Compound	Space group	Case	Functional	Remark	Result	observed
ScGaN2	P-4m2	-	GGA-PBEsol	-	crystallographic density Dx 4.641 g/cm3; average nearest-neighbor distance 2.012 Å; unit cell dimension a 3.300 Å; c 9.378 Å; average of the 4 shortest interatomic distances from the Sc site 2.076 Å	-
NaTaN2	R-3m	-1.6% equibiaxial strain in (11-20)	HSE06@PBE	-	calculated VBM–CBM gap 2.25 eV	-
AlB2-type titanium diboride	P6/mmm	-1% equibiaxial strain in (0001)	WC	-	calculated VBM–CBM gap 0.00 eV	unstrained TiB2 (P6/mmm): band gap 0 eV (a metal, no gap)
NbOBrCl	C2	-	vdW-DF-cx	-	total magnetic moment per atom 0.00 μ_B/atom	-
alpha-copper(I) gallium oxide	-	-1% equibiaxial strain in (0001)	GGA-PBEsol	-	unit cell dimension a 2.944 Å; c 17.22 Å; crystallographic density Dx 6.370 g/cm3; average nearest-neighbor distance 1.881 Å; shortest O nearest-neighbour distance 1.846 Å; maximum distance from O to its first-shell neighbors 1.984 Å	unstrained CuGaO2 (R-3m): density 6.034 g/cm³ (X-ray); unstrained CuGaO2 (R-3m): a = 3.028, c = 17.112 Å (diffraction)
Cs2RbCeI6	I4/m	-	r2SCAN+U	-	V/N 54.3 Å³/atom	-
trimagnesium diborate (Mg3(BO3)2)	R-3c	-	r2SCAN+rVV10	-	V/N 9.1 Å³/atom	Mg3(BO3)2 (Pnnm): volume 9.29 Å³/atom (diffraction)
disodium peroxide (Na2O2)	P-62m	-	r²SCAN	-	crystallographic density Dx 2.67 g/cm3; signed distance to the hull of all other phases (positive above) -83 meV/atom; energy of cohesion 3.16 eV per atom	density 2.6 g/cm³ (hexagonal)
SiH2Br2	Fdd2	-	r2SCAN+rVV10	-	crystallographic density Dx 2.76 g/cm3; signed distance to the hull of all other phases (positive above) 3 meV/atom; energy of cohesion 2.95 eV per atom	-
BaHoFe2O5	P4/mmm	-	GGA-PBEsol	4f moments left out	total magnetic moment per atom 0.00 μ_B/atom	-
Pb2OF2	P42/mcm	-	r2SCAN+rVV10	-	V/N 19.9 Å³/atom	Pb2OF2 (P42/nmc): volume 19.02 Å³/atom (diffraction)
Cu2SiSeS2	Imm2	-	HSE	-	calculated VBM–CBM gap 1.27 eV	-
WSi2As2P2	R3m	-	r2SCAN+rVV10	-	formation energy per atom -0.21 eV per atom	-
InGa3SbP3	R3m	-	WC	doubtful: the gap is so narrow that the bands may be inverted	hole effective mass (harmonic mean over directions) 0.285 m_0	-
NaIn	Fd-3m	-	r²SCAN	-	V/N 24.6 Å³/atom	volume 24.63 Å³/atom (diffraction)
sodium tetrahydroaluminate (NaAlH4)	I-4	window: 120 400	GGA-PBEsol	-	maximum phonon frequency ω_max at the Gamma point (no NAC) 1728 cm^-1	NaAlH4 (I41/a): highest zone-centre phonon 1762 cm⁻¹ (Raman)
Na4Mg5Se5Cl4	I4/mmm	-	r²SCAN	-	ε_inf 4.05; frequency of the lowest Γ-point optical mode 37 cm^-1; maximum zone-center phonon frequency with LO-TO splitting 311 cm^-1	-
Co3CrO4(OH)4	R3m	-	r2SCAN+rVV10, at 0 K, by one route	-	spontaneous polarization Ps 27.9 μC cm⁻²	-
half-Heusler HfPtGe	F-43m	-	PET-OMAD-S (machine-learned potential)	-	bulk elastic modulus 157 GPa	-
monoclinic KO3Cl	P21/m	(010) surface, 14.0 Å film	GGA-PBEsol	-	calculated VBM–CBM gap 5.09 eV	bulk KO3Cl (P21/m): band gap 8.0 eV (reflection and photoemission yield spectra)
NaPt3B2	P6/mmm	-	r²SCAN	-	energy width of the hyperbolic regime 0.00 eV; chroma C* 1; L* 79; CIE a* 0.00; b* 0.00; lowest principal plasma energy 3.78 eV	-
manganous iodide (MnI2)	Pbcn	-	a study of an altermagnet's splitting in HSE06 (with r2SCAN+U+rVV10's k-mesh correction)	-	HSE06 mean altermagnetic band splitting 0.051 eV	-
ZrTiAl2Sb2	F222	-	LAK	doubtful: it includes the strain energy of another functional's geometry	formation energy per atom -0.29 eV per atom	-
barium dicarbide (BaC2)	R-3m	-	r2SCAN+rVV10	-	total magnetic moment per atom 0.00 μ_B/atom	-